First-principles data

Nb6WAl (Cmmm)
functional: HSE06 hybrid DFT
min. optical phonon freq. at Γ (imag. as negative): 131.8 cm^-1

Nb4Ir5Sb5 (I-4, #82)
functional: r2SCAN meta-GGA
11 component of the elastic stiffness tensor in Voigt notation: 246 GPa
12 component of the elastic stiffness tensor in Voigt notation: 123 GPa
13 component of the elastic stiffness tensor in Voigt notation: 129 GPa
33 component of the elastic stiffness tensor in Voigt notation: 249 GPa
44 component of the elastic stiffness tensor in Voigt notation: 77.1 GPa
66 component of the elastic stiffness tensor in Voigt notation: 66.2 GPa

ordered In0.25Al0.75Sb (P-43m, #215)
functional: r²SCAN+SOC
remark: The undoped crystal's own electrons and holes change the coefficient by 10 μV/K or more up to 10¹⁸ per cm³ at 900 K, and the second set's often at heavier doping and lower temperature too. Those values hang on the gap, and on giving electrons and holes the same relaxation time. r2SCAN usually makes a gap too narrow. HSE06 gives these bands a gap of 1.27 eV
intrinsic Seebeck coefficient at 600 K: -88 uV/K
intrinsic Seebeck coefficient at 900 K: -58 uV/K

Mg2CdZn2Se5 (I-4m2, #119)
functional: MS-PBEl
electron band mass: 0.15 m_0

CoPdCu2N (P4/mmm, #123), -1.5% biaxial strain in the (001) plane
functional: r2SCAN meta-GGA
min. optical phonon freq. at Γ (imag. as negative): 132.4 cm^-1

SrZrSbPO8 (Cm)
functional: DFT (PBEsol)
remark: doubtful
harmonic mean of the directional hole effective masses: 4.013 m_0

Cu2CrS4 (I-42m)
functional: r²SCAN+SOC
remark: The undoped crystal's own electrons and holes change the coefficient by 10 μV/K or more up to 10¹⁹ per cm³ at 600 K and up to 10²⁰ at 900 K, and the second set's often at heavier doping and lower temperature too. Those values hang on the gap, and on giving electrons and holes the same relaxation time. r2SCAN usually makes a gap too narrow. HSE06 gives these bands a gap of 1.15 eV
intrinsic Seebeck coefficient at 300 K: 335 uV/K
intrinsic Seebeck coefficient at 600 K: 229 uV/K
intrinsic Seebeck coefficient at 900 K: 188 uV/K

ZrTi3Nb3, (001)-oriented film, about 15 Å thick (on the ordered crystal's own axes)
functional: optB88-vdW
workfunction: 3.55 eV

high-pressure clinoenstatite (MgSiO3) (C2/c), (001) surface, ending in O over 2 O
functional: r2SCAN meta-GGA
surface energy: 1.61 J/m^2

Ge2Si7C (Imm2, #44)
functional: DFT (PBEsol)
shear modulus (VRH average): 59.93 GPa
VRH-averaged elastic modulus E: 149.6 GPa
Voigt-Reuss-Hill Poisson ratio ν_VRH: 0.248
empirically estimated Vickers hardness: 9.050 GPa

ZnIn2Po4 (I-4, #82)
functional: r²SCAN+rVV10
EFG V_zz (Zn): -0.54 ×10²¹ V/m²
asymmetry parameter η of the Zn EFG tensor: 0.00
unsigned quadrupole coupling constant (QCC) of Zn: 1.58 MHz
highest nuclear quadrupole resonance frequency of zinc: 0.475 MHz
EFG V_zz (Po): -49.4 ×10²¹ V/m²
asymmetry parameter η of the Po EFG tensor: 0.38

CaAg2Au4Sn (R-3m, #166)
functional: r2SCAN meta-GGA
average Bader charge of Ca: 1.42 e
average Bader charge of Ag: 0.11 e
average Bader charge of Au: -0.60 e
average Bader charge of Sn: 0.78 e

21R-SiC
functional: r2SCAN meta-GGA
Kurtz–Perry effective second-harmonic generation coefficient d_KP: 6.15 pm/V
maximum SHG coefficient d for parallel pump and harmonic polarizations: 10.9 pm/V
Miller's rule coefficient Δ: 0.035 pm/V

CaSi2B2O8 (Pnma)
functional: r²SCANh
theoretical electronic band gap: 7.43 eV

Cs2TcCl4I2 (I4/mmm, #139), neutral missing Cs atom (V_{Cs}), 36-atom cell
functional: r2SCAN meta-GGA
electronic density of states near the Fermi level (within about 0.4 eV): 0.890 states/eV per atom

CuIn2S4 (I-4, #82)
functional: DFT (PBEsol)
theoretical density: 4.472 g/cc
mean nearest-neighbor separation: 2.325 Å
cell parameter a: 5.328 Å
c lattice constant: 11.03 Å
avg. NN distance at the Cu site (4 neighbors): 2.266 Å

Ag2BeSnS4 (I-42m)
functional: r2SCAN meta-GGA
formation energy from the elements: -0.51 eV per atom

Co3InSnS2 (R-3m)
functional: r2SCAN meta-GGA
Fröhlich effective mass for holes: 1.0 m_0
Fröhlich effective mass for electrons: 3.1 m_0

CaMg2N2 (P-3m1, #164), bands: r2scan, direction: fastest, kelvin: 300, field: 300, length: 50
functional: Monte Carlo on r²SCAN's valleys
electron peak velocity v_peak: 1.60 10⁷ cm/s
electric field to reach 90% of the maximum electron drift velocity: 460 kV/cm
electron drift velocity under an applied field of 300 kV/cm: 1.31 10⁷ cm/s
average carrier energy for electrons under a 300 kV/cm applied field: 0.221 eV
average electron velocity over the first 50 nm at 300 kV/cm: 1.59 10⁷ cm/s
μ_e along the field (Monte Carlo): 290 cm²/(V s)

CaMgPd2Ge2 (P-3m1, #164)
functional: r2SCAN meta-GGA
volume per atom: 18.9 Å^3/atom

MnCuZnP2 (Pnma, #62)
functional: r²SCAN+rVV10
net spin moment: 0.82 μ_B/atom

MgFeTi4O10 (Amm2, #38), temperature: 300
functional: r2SCAN meta-GGA
Γ_4ph/Γ_total of heat-carrying phonons at 300 K (r2SCAN, BTE): 8.4 %
cutoff MFP giving half of the total lattice thermal conductivity at 300 K by the BTE with the r2SCAN meta-GGA: 53.5 nm

SnGeSTe (Pm, #6), +0.5% biaxial strain in the (100) plane
functional: rev-vdW-DF2
elastic strain energy: 0.253 meV per atom
mean biaxial stress (tension positive): 0.260 GPa

C54-TiSi2
functional: DFT-LDA
volume per atom: 13.6 Å^3/atom
experiment: volume = 14.14 Å³/atom (diffraction)